According to DFT-PBE, ThPd2 (space group I4/mmm) has a ΔEf of -0.89 eV per atom.
According to DFT-r2SCAN, monoclinic Tc3WN4Cl8 (space group C2) has a ΔEf of -0.59 eV per atom.
At the DFT-r2SCAN level, tetragonal Pt2WTa4Ge (space group I4/mcm) shows a ΔEf of -0.37 eV per atom.
At the DFT-r2SCAN level, cubic Rb3P (space group Fm-3m) shows a ΔEf of -0.24 eV per atom.
According to DFT-r2SCAN, rhombohedral HfAl2MgN4 (space group R-3m) has a ΔEf of -1.48 eV per atom.
According to DFT-PBE, orthorhombic Cr2B has a ΔEf of -0.38 eV per atom.
According to DFT-r2SCAN, monoclinic Na2FeSO4F2 (space group C2/c) has a ΔEf of -2.07 eV per atom.
At the WC level, cubic Zn4Li4PN3 (space group P-43m) shows a ΔEf of -0.41 eV per atom.
At the DFT-PBEsol level, triclinic In2BeI6 (space group P1) shows a ΔEf of -0.47 eV per atom.
According to DFT-HSE06, high-temperature monoclinic BiPO4 has a ΔEf of -1.98 eV per atom. In the lab, BiPO4 (monoclinic, P21/c) shows a formation enthalpy of -1173 kJ/mol.
According to DFT-PBE, orthorhombic YBC (space group Cmcm) has a ΔEf of -0.44 eV per atom.
At the DFT-r2SCAN level, rhombohedral PbNaP2Se6 (space group R3) shows a ΔEf of -0.43 eV per atom.
At the DFT-r2SCAN level, rhombohedral SnP3 (space group R-3m) shows a ΔEf of -0.03 eV per atom.
At the DFT-r2SCAN level, rock-salt GeS shows a ΔEf of -0.14 eV per atom. In experiments on GeS (Pnma), the formation enthalpy is -69 kJ/mol (298 K).
At the revTPSS level, tetragonal Bi2YO4Cl (space group P4/mmm) (remark: doubtful: it includes the strain energy of another functional's geometry) shows a ΔEf of -2.09 eV per atom.
At the DFT-r2SCAN level, rock-salt CsI shows a ΔEf of -1.77 eV per atom. When CsI (Pm-3m) is measured, the formation enthalpy is -83.9 kcal/mol (298 K).
At the DFT-r2SCAN level, trigonal BeLiSi2P (space group P3m1) shows a ΔEf of -0.28 eV per atom.
According to r²SCAN+rVV10, orthorhombic InMg2AcSe5 (space group Cmc21) has a ΔEf of -1.49 eV per atom.
At the r²SCAN+D4 level, rhombohedral As2Te2Se (space group R-3m) shows a ΔEf of -0.04 eV per atom.
At the r²SCAN+U level, orthorhombic Fe2Ca2O5 (space group Pmm2) shows a ΔEf of -2.36 eV per atom. Measurements on Fe2Ca2O5 (Pnma) find a formation enthalpy of -2124.2 kJ/mol (298 K).
According to PBE+D3(BJ), rhombohedral ordered Ge2.5Si0.5N4 (space group R-3m) (remark: doubtful: it includes the strain energy of another functional's geometry) has a ΔEf of -0.23 eV per atom.
According to DFT-r2SCAN, monoclinic AuPt2La4 (space group C2/c) has a ΔEf of -0.98 eV per atom.
At the DFT-r2SCAN level, monoclinic Li8Sb2O9 (space group C2/m) shows a ΔEf of -2.01 eV per atom.
At the r²SCAN+U level, monoclinic MnCuF4 (space group C2/m) shows a ΔEf of -2.37 eV per atom.
At the r²SCAN+D4 level, triclinic (C2H4O)2(Cl2) (space group P-1) shows a ΔEf of -0.32 eV per atom.
At the DFT-r2SCAN level, rhombohedral ordered Hf0.5Zr0.5OSe (space group R3) shows a ΔEf of -2.62 eV per atom.
At the rev-vdW-DF2 level, rhombohedral Bi2GeTe4 (space group R3m) shows a ΔEf of -0.17 eV per atom. In the lab, Bi2GeTe4 (R-3m) shows a formation enthalpy of -149.8 kJ/mol (powder, 298 K, EMF of concentration cells).
According to DFT-r2SCAN, tetragonal CrMnN2 (space group P4/mmm) has a ΔEf of -0.72 eV per atom.
According to DFT-PBEsol, hexagonal Ga2Zn4O7 (space group P63/mmc) has a ΔEf of -1.63 eV per atom.
At the DFT-r2SCAN level, tetragonal CuAgBaS2 (space group P4/nmm) shows a ΔEf of -1.07 eV per atom.
At the r²SCAN+rVV10 level, tetragonal Ag2BaAs4 (space group I4/mmm) shows a ΔEf of -0.27 eV per atom.
According to DFT-r2SCAN, monoclinic Cu2PS3 (space group C2/m) has a ΔEf of -0.28 eV per atom.